Simulation summary

Q: What does r²SCAN give for Co2Pt4CuAu (P4mm)?
A: The logarithmic volume derivative of the magnetic moment is 0.24 and the bulk modulus (K) is 214 GPa.

Task: estimate the r²SCAN+rVV10 result for 1L-MgPSe3/1L-MgAl2S4.
Answer: E_b 11.8 meV Å⁻², interlayer separation 3.56 Å and interfacial dipole 0.0401 eV

Q: What does r²SCAN give for Sr2SeS (R-3m)?
A: The calculated bandgap is 2.7 eV.

Task: estimate the r²SCAN+rVV10 result for R3m BaTiO3(11-20) covered by Fm-3m ZrC(100) (remark: this method failed a lab check: work of separation).
Answer: W_sep 1.12 J/m²

Q: What does r²SCAN+rVV10 give for C7H14F3O3STe2 (P-1)?
A: The electron occupation of the 2p subshell per fluorine atom is 5.1 and the centre of gravity of the occupied F 2p states with respect to the top of the valence band is -7.01 eV.

Task: estimate the PBEsol result for Ba4B11O20F (Cmc21).
Answer: mean atomic volume 12 A^3/atom
When it is measured, the volume is 12.04 Å³/atom (296 K, diffraction).

Q: What does r²SCAN give for ZrCu2Ga3 (Cmmm)?
A: The ρλ along the worst axis is 23.6 ×10⁻¹⁶ Ω m².

Task: estimate the r²SCAN+rVV10 with HSE06 band edges result for an Ibam Ba2ZnBi2(010)/I-42d CuGaSe2(101) heterostructure.
Answer: VBO (Ba2ZnBi2 − CuGaSe2) 1.19 eV and CBO (Ba2ZnBi2 − CuGaSe2) -0.141 eV

Q: What does r²SCAN give for Sr2Pd3In2 (C2/m)?
A: The Fermi-level density of states is 0.54 per eV per atom.

Q: What does r²SCAN+rVV10 give for Na3Sc3CrTe8 (R-3m)?
A: The E_f is -1.2 eV atom⁻¹.

Q: What does HLE16 give for Ca3V2O8 (C2/m) (remark: doubtful)?
A: The CBM effective mass is 3.29 m0.

Task: estimate the PBEsol result for SrAgO2 (C2/m).
Answer: calculated bandgap 0.7 eV

Q: What does HSE06 give for BaVAsO6 (P312)?
A: The a-axis lattice constant is 4.972 Å, the unit-cell parameter c is 5.742 Å, the density is 4.852 g cm⁻³ and the mean distance to the closest neighbouring atom is 1.930 Å.

Q: What does AMSET (on r²SCAN's bands) give for CdAlSbSe (Pca21) (light: sun, lifetime: 1, gap: HSE06, bands: semilocal)?
A: The μ_n in the cell is 637.2 cm² V⁻¹ s⁻¹ and the μ_h in the photovoltaic cell is 98.4 cm² V⁻¹ s⁻¹.

Task: estimate the r²SCAN+rVV10 with HSE06 band edges result for N_{O} in PdSeO3 (C2/m) (site 4i at 0.11 0 0.87).
Answer: zero-phonon line (ZPL) for hole capture at q = -1 1.79 eV, structural relaxation energy after a defect of charge -1 captures a hole 0.46 eV, average vibrational quantum for hole capture by a center of charge -1 65 meV, Huang–Rhys factor (lower bound) for hole capture in the -1 charge state 7.1 and PL peak position for radiative hole capture by the -1 charge state 1.33 eV

Task: estimate the r²SCAN with HSE06 band edges result for H_{i} in CaB4S7 (Pmn21) (in the growth that favours it most).
Answer: defect formation energy at the valence band maximum (q = +1) -0.05 eV and defect formation energy at the valence band maximum (q = -1) 3.56 eV

Task: estimate the r²SCAN result for ZrRhIrZn (F-43m).
Answer: perceptual lightness L* 75, a* value -4, CIELAB yellow-blue coordinate b* 9 and metric chroma C*_ab 10

Task: estimate the r²SCAN result for Rb2Lu2(Te4O10)(TeO3)2 (P-1).
Answer: electron occupation of the 4p subshell per rubidium atom 6.0, centre of gravity of the occupied Rb 4p states with respect to the top of the valence band -8.74 eV, electron occupation of the 5d subshell per lutetium atom 1.2, centre of gravity of the occupied Lu 5d states with respect to the top of the valence band -3.06 eV, electron occupation of the 4f subshell per lutetium atom 14 and centre of gravity of the occupied Lu 4f states with respect to the top of the valence band -1.67 eV

Q: What does phonons alone in r²SCAN, at 300 K give for Ca2Pt3Al9 (Cmcm)?
A: The electron mean free path λ at 300 K (r2SCAN) is 20.3 nm.

Task: estimate the r²SCAN result for HoPdTl (P-62m).
Answer: optical absorption per unit volume of a small spherical particle in water between 400 and 700 nm 15 μm²/μm³ and optical absorption per unit volume of a small spherical particle in water between 700 and 1350 nm 5.8 μm²/μm³

Q: What does r²SCAN+rVV10 give for LaRu4Bi12 (Im-3)?
A: The E_f is -0.1 eV atom⁻¹.

Task: estimate the r²SCAN result for Sr2BiRhO6 (C2/m).
Answer: density 7.17 g cm⁻³, formation energy with respect to competing phases 41 meV/atom and energy of cohesion 4.70 eV atom⁻¹

Q: What does r²SCAN give for AgRuVO6 (C2/c)?
A: The electron occupation of the 2p subshell per oxygen atom is 4.8 and the centre of gravity of the occupied O 2p states with respect to the top of the valence band is -3.69 eV.

Q: What does r²SCAN+rVV10 give for amorphous Ta18.5Y9.9Hf3.5O68.1 (remark: a learned potential made the glass)?
A: The minimum thermal conductivity at 300 K (Cahill-Pohl model) is 0.85 W/(m·K), the high-temperature limit of the Cahill-Pohl minimum thermal conductivity is 0.93 W/(m·K), the v_L is 4.57 km s⁻¹ and the transverse sound speed c_T is 2.40 km s⁻¹.